monoclinic Na₂Sc₂RuO₆ (space group C2/m) was studied in r2SCAN shifted to the HSE06 gap, where its theoretical absorption onset relative to the band gap equals 0.05 eV, its direct absorption onset at α = 10 μm⁻¹ equals 3.53 eV, its α_dir(589 nm) equals 0.00 per μm and its ideal solar cell efficiency for a 0.5 μm thick absorber with direct absorption only equals 7.1 %.

Within r2SCAN meta-GGA, 14H-SiC (at T = 600 K) is found to have a phonon frequency below which 50% of the heat is carried for a grain size of 100 nm of 290 cm^-1 and a phonon frequency below which 90% of the heat is carried for a grain size of 100 nm of 477 cm^-1.

The (100) surface of TiCoNiZn (space group I-4m2) (7.7 Å film) was studied in SCAN+rVV10, where its workfunction equals 4.53 eV.

orthorhombic AlTaO₄ (space group Cmmm) was studied in revTPSS, where its cell volume per atom equals 10.5 Å^3/atom. When AlTaO4 (C2/m) is measured, the volume is 11.73 Å³/atom (diffraction).

Within HSE06 hybrid DFT, tetragonal CeTaN₂S (space group P4mm) is found to have a theoretical band gap of 0.97 eV.

Within DFT (PBEsol), Cu4Al (space group Cmmm) is found to have a cell volume per atom of 13.4 Å^3/atom.

Within r2SCAN+U, the (111) surface of MnSc2O4 (space group Fd-3m) (ending in half a plane of Sc over Mn) is found to have a Sc surface-atom displacement along the outward normal, referenced to the slab center of -0.14 Å.

Within r2SCAN meta-GGA, orthorhombic SrO₂ (space group Immm) is found to have a ΔE_hull of 23 meV atom⁻¹, an atomisation energy per atom of 4.57 eV per atom and a ρ of 4.35 g/cm^3. Measurements on SrO2 (I4/mmm) find a density of 4.78 g/cm³.

Within r2SCAN meta-GGA, tetragonal Pt₇InSi₂ (space group I4/mmm) is found to have an interband ε2 at 0.5 eV of 65, an interband ε2 at 0.75 eV of 54, an interband ε2 at 1 eV of 30, an interband ε2 at 1.25 eV of 31, an interband ε2 at 1.5 eV of 34 and an interband ε2 at 2 eV of 24.

orthorhombic Sr₃MnN₃ (space group Cmcm) was studied in r2SCAN meta-GGA, where its cell volume per atom equals 17.9 Å^3/atom.

Electrons in Li6UO6 (space group R-3m) was studied in HSE06 + spin-orbit coupling (remark: The electrons are so heavy that they may hop rather than move in bands, which the calculation assumes), where its (S²σ/τ)_max at room temperature equals 0.43 ×10¹⁰ W/(m K² s), its (S²σ/τ)_max at T = 600 K equals 0.22 ×10¹⁰ W/(m K² s) and its (S²σ/τ)_max at T = 900 K equals 0.15 ×10¹⁰ W/(m K² s).

Within Boltzmann equation in PET-MAD, on a structure that the potential relaxed and DFT didn't, rhombohedral K₃In₁₃As₁₀ (space group R3m) (temperature: 300) is found to have an isotropic average of the lattice thermal conductivity κl at room temperature from MLP-based BTE calculations of 0.76 W m⁻¹ K⁻¹, a κL along the highest-κL direction (BTE, MLIP, 300 K) of 0.78 W m⁻¹ K⁻¹, a lattice thermal conductivity along the least conductive direction at room temperature (BTE, machine-learned potential) of 0.76 W m⁻¹ K⁻¹, a κL,max/κL,min at room temperature (MLIP, BTE) of 1.03, an isotopically pure mean κL at room temperature (MLIP, BTE) of 0.77 W m⁻¹ K⁻¹ and a mode-averaged relative phonon linewidth ⟨Γ/ω⟩ (MLFF + BTE, 300 K) of 2.85 %.